Simulation summary

Compound	Space group	Case	lab value	Theory	Remark	Result
Ba2 O6 Sr1 Te1	R-3	F_{O}	-	HSE	-	(+1/-1) charge transition level above the VBM 3.64 eV; (+1/-1) charge transition level below the CBM 1.64 eV
Heusler NbCo2Al	Fm-3m	-	ordered moment = 0.67 μB (for Co)	PBEsol+SOC	-	average DOS within approximately ±0.2 eV of the Fermi level 0.384 states/eV per atom; largest atomic spin magnetic moment 0.990 Bohr magnetons; largest single-atom μ_orb (magnitude) 0.034 Bohr magnetons
monolayer BiOI supported on Ni(100)	-	-	-	r2SCAN+rVV10	-	work of adhesion W_adh for rigid separation 0.842 J/m²; monolayer–substrate separation 2.34 Å; work function Φ of the contact 5.04 eV; vacuum level shift on adding the 2D layer -0.760 eV
manganese orthosilicate (Mn2SiO4)	Pnma	-	ordered moment = 5 μB (orthorhombic, for Mn, 4.2 K)	r2SCAN+U	-	site-resolved spin magnetic moment of Mn 4.26 Bohr magnetons
LaRhIn2	Cmcm	-	-	r²SCAN	-	average QTAIM charge of La 1.37 e; average QTAIM charge of Rh -1.18 e; average QTAIM charge of In -0.10 e
aluminum monosulfide (AlS)	R3m	-	-	self-consistent phonons (a learned potential corrected by r2SCAN+rVV10, on DFT's structure as the potential relaxed it when warm)	-	lowest temperature of dynamical stability from SCPH with an r2SCAN-corrected MLIP 0.0 K; anharmonicity score at 600 K for classical nuclei from SCPH with an r²SCAN-corrected ML potential 0.27; lowest cell-doubling ω_static (SCPH, 600 K, r2SCAN-corrected MLP) 24 cm⁻¹; static-limit frequency of the softest q = 0 optical phonon at 600 K from SCPH with a machine-learned force field corrected to r²SCAN 87 cm⁻¹; static frequency of the softest zone-centre optic mode, when that mode is polar, from SCPH at 600 K using an r²SCAN-corrected interatomic potential 87 cm⁻¹; static ω_min in the supercell (SCPH, r2SCAN-corrected ML potential, T = 600 K) 24 cm⁻¹
Pd1 Pt2 Sn6	P-3m1	-	-	r²SCAN	-	C_abs/V of a small sphere in water (400–700 nm) 14 μm²/μm³; C_abs/V of a small sphere in water (700–1350 nm) 5.8 μm²/μm³
Mo1 O4 Zr1	I4_1/amd	-	-	r2SCAN+U	-	Zr 4d orbital occupancy per atom 1.6; normalized first moment of the occupied Zr 4d projected density of states about the VBM -4.33 eV; Mo 4d orbital occupancy per atom 3.7; normalized first moment of the occupied Mo 4d projected density of states about the VBM -3.29 eV; O 2p orbital occupancy per atom 4.9; normalized first moment of the occupied O 2p projected density of states about the VBM -3.40 eV
TiFe2Co5	I4/mmm	-	-	r²SCAN	-	μ_0M 1.67 T; P(E_F) -18 %
HfZr2Ni4Sb4	I-42m	at 600 K	-	r²SCAN	-	κ_lat 3.9 W/m-K; isotopically pure κ_ph 3.9 W/m-K; lattice thermal conductivity at a crystallite size of 100 nm 2.8 W/m-K; lattice thermal diffusivity 1.9 mm²/s; isochoric volumetric heat capacity 2.04 MJ/(m³ K); heat-capacity-weighted anharmonic linewidth-to-frequency ratio in percent 1.4
Gd1 I2 O2 Pm1	P4mm	-	-	HSE	4f levels left out	calculated E_g 4.54 eV
NaLi5F6	C2/m	-	-	r²SCAN	-	hull distance 31 meV/atom; cohesion energy 4.29 eV atom⁻¹; density 2.73 g/cm^3
La12MgAl3	P4/mmm	-	-	r²SCAN	-	stiffness matrix element C11 55.2 GPa; stiffness matrix element C12 24.3 GPa; stiffness matrix element C13 26.1 GPa; stiffness matrix element C33 58.7 GPa; stiffness matrix element C44 23.9 GPa; stiffness matrix element C66 23.5 GPa
SnNi3Ge2	P6/mmm	-	-	PET-OMat-S (machine-learned potential)	-	Voigt–Reuss–Hill shear modulus 68.34 GPa; VRH-averaged elastic modulus E 174.2 GPa; second-order elastic constant C11 230.5 GPa; second-order elastic constant C12 110.1 GPa; second-order elastic constant C13 55.70 GPa; second-order elastic constant C33 256.2 GPa
(11-21)-oriented In1 Rh1 Sm1 surface	P-62m	-	-	r²SCAN	on the RhIn side of (11−21), nearest to Rh	E_FS(CH4 dissociation, adjacent fragments, r²SCAN) 0.29 eV
As1 Bi1 La4 Sb2	P2/m	-	-	r2SCAN+rVV10	-	solar energy absorption of an opaque layer 62 %; visible light transmittance of a 10 nm film 42 %; width of the hyperbolic frequency range 0.00 eV; mean imaginary part of the interband dielectric function from 800 to 2500 nm 11